Calculated properties

r²SCAN+rVV10 predicts that La2SnS5 (space group Pbam, orthorhombic) has an electron density-of-states effective mass of 0.19 mₑ, a m*e along the lightest axis of 0.19 mₑ, an electron effective mass in the heaviest direction of 0.21 mₑ, an interband spacing to the next-higher band at the electron band edge of 0.92 eV, a density of states effective mass of holes mdh of 1.21 mₑ and an effective hole mass mh* along the direction of smallest mass of 0.48 mₑ.

r2SCAN meta-GGA gives TlBa2VO6 (space group Fm-3m) an electron density-of-states effective mass of 0.68 mₑ, a m*e along the lightest axis of 0.33 mₑ, an electron effective mass in the heaviest direction of 0.33 mₑ, an interband spacing to the next-higher band at the electron band edge of 0.41 eV, a density of states effective mass of holes mdh of 12.57 mₑ and an effective hole mass mh* along the direction of smallest mass of 1.15 mₑ.

r2SCAN meta-GGA gives Cd3In2Te6 (space group R3, rhombohedral) an electron density-of-states effective mass of 0.156 mₑ, a m*e along the lightest axis of 0.168 mₑ, an electron effective mass in the heaviest direction of 0.17 mₑ, an interband spacing to the next-higher band at the electron band edge of 0.89 eV, a density of states effective mass of holes mdh of 2.593 mₑ and an effective hole mass mh* along the direction of smallest mass of 0.722 mₑ.

r²SCAN+rVV10 gives GaTeCl (space group Pnnm, orthorhombic) an electron density-of-states effective mass of 1.43 mₑ, a m*e along the lightest axis of 0.20 mₑ, an electron effective mass in the heaviest direction of 3.72 mₑ, an interband spacing to the next-higher band at the electron band edge of 0.15 eV, a density of states effective mass of holes mdh of 0.72 mₑ and an effective hole mass mh* along the direction of smallest mass of 0.20 mₑ.

r²SCAN+rVV10 gives K2AgAsCl6 (space group I4/m, tetragonal) an electron density-of-states effective mass of 1.35 mₑ, a m*e along the lightest axis of 0.47 mₑ, an electron effective mass in the heaviest direction of 0.58 mₑ, an interband spacing to the next-higher band at the electron band edge of 1.71 eV, a density of states effective mass of holes mdh of 1.10 mₑ and an effective hole mass mh* along the direction of smallest mass of 0.43 mₑ.

r²SCAN+rVV10 predicts that Sr2GeS4 (space group P21/m, monoclinic) has an electron density-of-states effective mass of 1.14 mₑ, a m*e along the lightest axis of 0.64 mₑ, an electron effective mass in the heaviest direction of 3.11 mₑ, an interband spacing to the next-higher band at the electron band edge of 0.29 eV, a density of states effective mass of holes mdh of 1.56 mₑ and an effective hole mass mh* along the direction of smallest mass of 0.32 mₑ.

r²SCAN+rVV10 gives Zr2RhIrBi2 (space group I-42d, tetragonal) an electron density-of-states effective mass of 0.31 mₑ, a m*e along the lightest axis of 0.35 mₑ, an electron effective mass in the heaviest direction of 0.37 mₑ, an interband spacing to the next-higher band at the electron band edge of 0.24 eV, a density of states effective mass of holes mdh of 1.67 mₑ and an effective hole mass mh* along the direction of smallest mass of 0.55 mₑ.

r²SCAN+rVV10 predicts that MnS (space group P63/mmc, hexagonal) has an electron density-of-states effective mass of 1.73 mₑ, a m*e along the lightest axis of 0.70 mₑ, an electron effective mass in the heaviest direction of 0.99 mₑ, an interband spacing to the next-higher band at the electron band edge of 0.33 eV, a density of states effective mass of holes mdh of 0.88 mₑ and an effective hole mass mh* along the direction of smallest mass of 0.55 mₑ.

r2SCAN meta-GGA predicts that SrSnN2 (space group I-42d, tetragonal) has an electron density-of-states effective mass of 0.26 mₑ, a m*e along the lightest axis of 0.22 mₑ, an electron effective mass in the heaviest direction of 0.30 mₑ, an interband spacing to the next-higher band at the electron band edge of 2.68 eV, a density of states effective mass of holes mdh of 1.45 mₑ and an effective hole mass mh* along the direction of smallest mass of 0.45 mₑ.

r²SCAN+D4 gives BiI3 (space group Pnma, orthorhombic) an electron density-of-states effective mass of 1.77 mₑ, a minimum energy separation to the next conduction band for states near the CBM of 0.00 eV, a m*e along the lightest axis of 0.25 mₑ, an electron effective mass in the heaviest direction of 4.18 mₑ, an interband spacing to the next-higher band at the electron band edge of 0.12 eV and a density of states effective mass of holes mdh of 3.87 mₑ.

r2SCAN meta-GGA predicts that alpha-quartz GeO2 has an electron density-of-states effective mass of 0.42 mₑ, a m*e along the lightest axis of 0.40 mₑ, an electron effective mass in the heaviest direction of 0.44 mₑ, an interband spacing to the next-higher band at the electron band edge of 4.29 eV, a density of states effective mass of holes mdh of 24.05 mₑ and an effective hole mass mh* along the direction of smallest mass of 4.44 mₑ.

r²SCAN+rVV10 gives Cs2MgHgBr6 (space group Fm-3m) an electron density-of-states effective mass of 0.20 mₑ, a m*e along the lightest axis of 0.21 mₑ, an electron effective mass in the heaviest direction of 0.21 mₑ, an interband spacing to the next-higher band at the electron band edge of 4.53 eV, a density of states effective mass of holes mdh of 6.83 mₑ and an effective hole mass mh* along the direction of smallest mass of 1.95 mₑ.

r²SCAN+rVV10 gives BiAlS3 (space group Ama2) an electron density-of-states effective mass of 0.58 mₑ, a m*e along the lightest axis of 0.31 mₑ, an electron effective mass in the heaviest direction of 1.03 mₑ, an interband spacing to the next-higher band at the electron band edge of 0.60 eV, a density of states effective mass of holes mdh of 2.37 mₑ and an effective hole mass mh* along the direction of smallest mass of 0.64 mₑ.

r²SCAN+rVV10 predicts that AgZnInSe3 (space group Cm, monoclinic) has an electron density-of-states effective mass of 0.08 mₑ, a m*e along the lightest axis of 0.08 mₑ, an electron effective mass in the heaviest direction of 0.10 mₑ, an interband spacing to the next-higher band at the electron band edge of 2.38 eV, a density of states effective mass of holes mdh of 2.16 mₑ and an effective hole mass mh* along the direction of smallest mass of 0.26 mₑ.

r²SCAN+rVV10 gives KMnBi (space group P4/nmm, tetragonal) an electron density-of-states effective mass of 0.16 mₑ, a m*e along the lightest axis of 0.16 mₑ, an electron effective mass in the heaviest direction of 0.21 mₑ, an interband spacing to the next-higher band at the electron band edge of 0.64 eV, a density of states effective mass of holes mdh of 3.67 mₑ and an effective hole mass mh* along the direction of smallest mass of 0.45 mₑ.

r²SCAN+rVV10 predicts that Ca3GeS4 (space group R3m, rhombohedral) has an electron density-of-states effective mass of 0.25 mₑ, a m*e along the lightest axis of 0.18 mₑ, an electron effective mass in the heaviest direction of 0.33 mₑ, an interband spacing to the next-higher band at the electron band edge of 0.45 eV, a density of states effective mass of holes mdh of 0.21 mₑ and an effective hole mass mh* along the direction of smallest mass of 0.18 mₑ.

r²SCAN+rVV10 predicts that double perovskite Cs2AgInBr6 has an electron density-of-states effective mass of 0.21 mₑ, a m*e along the lightest axis of 0.21 mₑ, an electron effective mass in the heaviest direction of 0.21 mₑ, an interband spacing to the next-higher band at the electron band edge of 4.33 eV, a density of states effective mass of holes mdh of 3.96 mₑ and an effective hole mass mh* along the direction of smallest mass of 0.64 mₑ.

r2SCAN meta-GGA gives ordered LuOI0.5Br0.5 (space group P4/nmm, tetragonal) an electron density-of-states effective mass of 3.91 mₑ, a m*e along the lightest axis of 1.38 mₑ, an interband spacing to the next-higher band at the electron band edge of 0.00 eV, a density of states effective mass of holes mdh of 4.13 mₑ, an effective hole mass mh* along the direction of smallest mass of 0.46 mₑ and an energy separation to the next band at the valence band maximum of 0.06 eV.

r2SCAN meta-GGA predicts that CaGa2GeO6 (space group P21/c, monoclinic) has an electron density-of-states effective mass of 0.34 mₑ, a m*e along the lightest axis of 0.32 mₑ, an electron effective mass in the heaviest direction of 0.37 mₑ, an interband spacing to the next-higher band at the electron band edge of 2.42 eV, a density of states effective mass of holes mdh of 4.26 mₑ and an effective hole mass mh* along the direction of smallest mass of 2.87 mₑ.

r²SCAN+rVV10 predicts that MgMn2Sb2 (space group P-3m1, trigonal) has an electron density-of-states effective mass of 1.18 mₑ, a m*e along the lightest axis of 0.58 mₑ, an electron effective mass in the heaviest direction of 0.72 mₑ, an interband spacing to the next-higher band at the electron band edge of 0.62 eV, a density of states effective mass of holes mdh of 2.73 mₑ and an effective hole mass mh* along the direction of smallest mass of 0.43 mₑ.

r²SCAN+rVV10 gives NaMn2AuAs2 (space group I4mm, tetragonal) an electron density-of-states effective mass of 1.36 mₑ, a m*e along the lightest axis of 0.54 mₑ, an electron effective mass in the heaviest direction of 2.51 mₑ, an interband spacing to the next-higher band at the electron band edge of 1.08 eV, a density of states effective mass of holes mdh of 0.71 mₑ and an effective hole mass mh* along the direction of smallest mass of 0.30 mₑ.

r²SCAN+D4 gives AgHCO3 (space group P-1, triclinic) an electron density-of-states effective mass of 1.34 mₑ, a minimum energy separation to the next conduction band for states near the CBM of 2.43 eV, a m*e along the lightest axis of 0.71 mₑ, an electron effective mass in the heaviest direction of 2.31 mₑ, an interband spacing to the next-higher band at the electron band edge of 2.66 eV and a density of states effective mass of holes mdh of 3.69 mₑ.

r²SCAN+rVV10 predicts that Y2GeI2 (space group P-3m1) has an electron density-of-states effective mass of 1.18 mₑ, a m*e along the lightest axis of 0.26 mₑ, an electron effective mass in the heaviest direction of 1.35 mₑ, an interband spacing to the next-higher band at the electron band edge of 2.61 eV, a density of states effective mass of holes mdh of 1.98 mₑ and an effective hole mass mh* along the direction of smallest mass of 0.66 mₑ.

r2SCAN meta-GGA gives chlorargyrite (AgCl) an electron density-of-states effective mass of 0.29 mₑ, a m*e along the lightest axis of 0.29 mₑ, an electron effective mass in the heaviest direction of 0.29 mₑ, a density of states effective mass of holes mdh of 6.62 mₑ, an effective hole mass mh* along the direction of smallest mass of 0.85 mₑ and a hole effective mass in the heaviest direction of 0.85 mₑ. Experimentally, it has an electron mass of 0.302 m_e.